At the r2SCAN meta-GGA level, BaLa2Ir [R-3m, no. 166] shows a ΔE_hull of 28 meV per atom, a cohesive energy of 4.74 eV/atom, a DOS at the Fermi level of 0.72 per eV per atom, a bare Sommerfeld coefficient of 6.76 mJ/(mol K²), a mass density of 6.08 g/cm3 and a formation energy per atom including spin-orbit coupling of -0.463 eV/atom.

At the r2SCAN meta-GGA level, ZrCu5Al7 [Imm2, no. 44] shows a ΔE_hull of 2 meV per atom, a cohesive energy of 4.22 eV/atom, a DOS at the Fermi level of 0.22 per eV per atom, a bare Sommerfeld coefficient of 6.8 mJ/(mol K²) and a mass density of 5.40 g/cm3.

According to r2SCAN meta-GGA, Hf2FePd [P4/mmm] has a ΔE_hull of 111 meV per atom, a cohesive energy of 5.72 eV/atom, a DOS at the Fermi level of 0.75 per eV per atom, a bare Sommerfeld coefficient of 7.04 mJ/(mol K²), a mass density of 12.64 g/cm3 and a formation energy per atom including spin-orbit coupling of -0.358 eV/atom.

According to r2SCAN meta-GGA, CoRu2Ir9 [P4/mmm] has a ΔE_hull of 9 meV per atom, a cohesive energy of 6.81 eV/atom, a DOS at the Fermi level of 0.71 per eV per atom, a bare Sommerfeld coefficient of 20.0 mJ/(mol K²), a mass density of 19.87 g/cm3 and a formation energy per atom including spin-orbit coupling of -0.034 eV/atom.

According to r2SCAN meta-GGA, ordered Mg0.5Zn0.5Ga3 [P4/mmm, no. 123] has a ΔE_hull of 76 meV per atom, a cohesive energy of 2.51 eV/atom, a DOS at the Fermi level of 0.27 per eV per atom, a bare Sommerfeld coefficient of 2.52 mJ/(mol K²) and a mass density of 5.67 g/cm3.

According to r2SCAN meta-GGA, MgTiPt6 [P4/mmm, no. 123] has a ΔE_hull of 0.0 meV per atom, a cohesive energy of 5.88 eV/atom, a DOS at the Fermi level of 0.65 per eV per atom, a bare Sommerfeld coefficient of 12.32 mJ/(mol K²), a mass density of 17.12 g/cm3 and a formation energy per atom including spin-orbit coupling of -0.800 eV/atom.

According to r2SCAN+rVV10, Ba2PdBi3 [Pmm2] has a ΔE_hull of 82 meV per atom, a cohesive energy of 3.55 eV/atom, a DOS at the Fermi level of 0.37 per eV per atom, a bare Sommerfeld coefficient of 5.16 mJ/(mol K²), a mass density of 7.94 g/cm3 and a formation energy per atom including spin-orbit coupling of -0.797 eV/atom.

According to r2SCAN meta-GGA, LaMg8Ir4 [I4/mmm, no. 139] has a ΔE_hull of 86 meV per atom, a cohesive energy of 3.90 eV/atom, a DOS at the Fermi level of 0.46 per eV per atom, a bare Sommerfeld coefficient of 14.0 mJ/(mol K²), a mass density of 7.61 g/cm3 and a formation energy per atom including spin-orbit coupling of -0.346 eV/atom.

According to r2SCAN meta-GGA, Cr2Pt9Ga [P4/mmm, no. 123] has a ΔE_hull of 6 meV per atom, a cohesive energy of 5.45 eV/atom, a DOS at the Fermi level of 1.05 per eV per atom, a bare Sommerfeld coefficient of 29.8 mJ/(mol K²), a mass density of 17.99 g/cm3 and a formation energy per atom including spin-orbit coupling of -0.358 eV/atom.

According to r2SCAN meta-GGA, Ta2Ru5SnB2 [P4/mbm, no. 127] has a ΔE_hull of 0.0 meV per atom, a cohesive energy of 6.80 eV/atom, a DOS at the Fermi level of 0.29 per eV per atom, a bare Sommerfeld coefficient of 6.8 mJ/(mol K²), a mass density of 12.57 g/cm3 and a formation energy per atom including spin-orbit coupling of -0.491 eV/atom.

At the r2SCAN meta-GGA level, LiCdNp2O8 [C2/m, no. 12] shows a ΔE_hull of 51 meV per atom, a cohesive energy of 5.34 eV/atom, a DOS at the Fermi level of 0.57 per eV per atom, a bare Sommerfeld coefficient of 16.2 mJ/(mol K²), a mass density of 7.49 g/cm3 and a formation energy per atom including spin-orbit coupling of -2.542 eV/atom.

According to r2SCAN meta-GGA, YRh5In4 [P4/mmm] has a ΔE_hull of 67 meV per atom, a cohesive energy of 4.67 eV/atom, a DOS at the Fermi level of 0.55 per eV per atom, a bare Sommerfeld coefficient of 13.0 mJ/(mol K²) and a mass density of 10.31 g/cm3.

According to r2SCAN meta-GGA, La6AuAl2 [P-62m, no. 189] has a ΔE_hull of 62 meV per atom, a cohesive energy of 4.17 eV/atom, a DOS at the Fermi level of 1.19 per eV per atom, a bare Sommerfeld coefficient of 25.29 mJ/(mol K²), a mass density of 6.47 g/cm3 and a formation energy per atom including spin-orbit coupling of -0.377 eV/atom.

At the r2SCAN meta-GGA level, Pd3Ge4 [R-3m, no. 166] shows a ΔE_hull of 125 meV per atom, a cohesive energy of 4.21 eV/atom, a DOS at the Fermi level of 0.36 per eV per atom, a bare Sommerfeld coefficient of 6.02 mJ/(mol K²) and a mass density of 8.31 g/cm3.

According to r2SCAN meta-GGA, Gd3RhAl3Ge2 [P-62m] has a ΔE_hull of 0.0 meV per atom, a cohesive energy of 4.90 eV/atom, a DOS at the Fermi level of 0.29 per eV per atom, a bare Sommerfeld coefficient of 6.12 mJ/(mol K²) and a mass density of 7.35 g/cm3.

As measured, Ce2Re3Si5 (P4/mnc) has a Sommerfeld coefficient of 39.2 mJ/(mol K²) (from 2 to 8 K, from the heat capacity, on a single crystal). According to r2SCAN meta-GGA, Ce2Re3Si5 [P4/mnc] has a ΔE_hull of 0.0 meV per atom, a cohesive energy of 6.01 eV/atom, a DOS at the Fermi level of 0.72 per eV per atom, a bare Sommerfeld coefficient of 17.0 mJ/(mol K²), a mass density of 9.58 g/cm3 and a formation energy per atom including spin-orbit coupling of -0.607 eV/atom.

According to r2SCAN meta-GGA, Sr3Ca12Mg [P4/mmm] has a ΔE_hull of 31 meV per atom, a cohesive energy of 1.99 eV/atom, a DOS at the Fermi level of 1.24 per eV per atom, a bare Sommerfeld coefficient of 46.9 mJ/(mol K²) and a mass density of 1.82 g/cm3.

According to r2SCAN meta-GGA, Ti3PdC [Imma] has a ΔE_hull of 0.0 meV per atom, a cohesive energy of 5.85 eV/atom, a DOS at the Fermi level of 0.41 per eV per atom, a bare Sommerfeld coefficient of 4.85 mJ/(mol K²) and a mass density of 6.12 g/cm3.

According to r2SCAN meta-GGA, Ho2Re3Si5 [P4/mnc] (remark: 4f levels left out) has a ΔE_hull of 0.0 meV per atom, a DOS at the Fermi level of 0.36 per eV per atom, a bare Sommerfeld coefficient of 8.6 mJ/(mol K²), a mass density of 10.43 g/cm3 and a formation energy per atom including spin-orbit coupling of -0.622 eV/atom.

At the r2SCAN meta-GGA level, Mg2Ir2Ge3 [C2/m, no. 12] shows a ΔE_hull of 59 meV per atom, a cohesive energy of 4.58 eV/atom, a DOS at the Fermi level of 0.26 per eV per atom, a bare Sommerfeld coefficient of 4.27 mJ/(mol K²), a mass density of 9.19 g/cm3 and a formation energy per atom including spin-orbit coupling of -0.382 eV/atom.

At the r2SCAN meta-GGA level, YCo2Ga2 [P4/nmm, no. 129] shows a ΔE_hull of 146 meV per atom, a cohesive energy of 4.17 eV/atom, a DOS at the Fermi level of 0.69 per eV per atom, a bare Sommerfeld coefficient of 8.15 mJ/(mol K²) and a mass density of 7.19 g/cm3.

At the r2SCAN meta-GGA level, Mg14CrZn [Amm2] shows a ΔE_hull of 51 meV per atom, a cohesive energy of 1.77 eV/atom, a DOS at the Fermi level of 0.32 per eV per atom, a bare Sommerfeld coefficient of 12.0 mJ/(mol K²) and a mass density of 2.22 g/cm3.

At the r2SCAN meta-GGA level, Tb3Tl5 [Cmcm, no. 63] (remark: 4f levels left out) shows a ΔE_hull of 0.0 meV per atom, a DOS at the Fermi level of 0.48 per eV per atom, a bare Sommerfeld coefficient of 9.04 mJ/(mol K²), a mass density of 11.68 g/cm3 and a formation energy per atom including spin-orbit coupling of -0.473 eV/atom.

According to r2SCAN meta-GGA, MgFeGa [P4/nmm, no. 129] has a ΔE_hull of 95 meV per atom, a cohesive energy of 3.12 eV/atom, a DOS at the Fermi level of 0.59 per eV per atom, a bare Sommerfeld coefficient of 4.17 mJ/(mol K²) and a mass density of 5.18 g/cm3.